Computed values

[PBEsol+DMFT] V2MoS8 [Cmm2], at 1 GPa: Sommerfeld coefficient γ = 12.35 mJ/(mol K²)
[PBEsol+DMFT] Co7Ti [Fm-3m]: Sommerfeld coefficient γ = 53.752 mJ/(mol K²)
[PBEsol+DMFT] FeY2C [Immm], (001) biaxial strain, ε = -1%: Sommerfeld coefficient γ = 12.804 mJ/(mol K²)
[PBEsol+DMFT] Al3CoHf2 [Cmmm]: Sommerfeld coefficient γ = 14.334 mJ/(mol K²)
[PBEsol+DMFT] GaFe4V3 [Pmmm]: Sommerfeld coefficient γ = 65.192 mJ/(mol K²)
[PBEsol+DMFT] HgPd2Sc3 [P4/mmm]: Sommerfeld coefficient γ = 9.336 mJ/(mol K²)
[PBEsol+DMFT] (110) Zn3Pd2Ti surface [P4mm], film 4.5 angstroms in thickness: Sommerfeld coefficient γ = 21.426 mJ/(mol K²)
[PBEsol+DMFT] Ni3Sb [P63/mmc], at 10 GPa: Sommerfeld coefficient γ = 10.340 mJ/(mol K²)
[PBEsol+DMFT] Ru2ZrSb [P4/mmm]: Sommerfeld coefficient γ = 3.936 mJ/(mol K²)
[PBEsol+DMFT] delafossite PdCoO2 [R-3m], +1.6% biaxial strain in the (10-10) plane: Sommerfeld coefficient γ = 1.596 mJ/(mol K²) [measured: unstrained PdCoO2 (R-3m): Sommerfeld coefficient = 1.28 mJ/(mol K²)]
[PBEsol+DMFT] Al2AgV [P4/mmm]: Sommerfeld coefficient γ = 4.256 mJ/(mol K²)
[PBEsol+DMFT] AgPdSrGe2 [F222]: Sommerfeld coefficient γ = 4.865 mJ/(mol K²)